{"compound": "Ti2Pd3", "space_group": "#12", "method": "EAM (force field)", "volume [Å³/atom]": 16.3, "experiment": "Ti2Pd3 (Cmcm): volume 15.33 Å³/atom (diffraction)"}
{"compound": "Ni2Ge2P", "space_group": "#11", "method": "r2SCAN", "density [g/cm³]": 6.73, "energy above competing phases [meV/atom]": 75, "cohesive energy [eV/atom]": 4.33, "states at Fermi level [per eV per atom]": 0.28}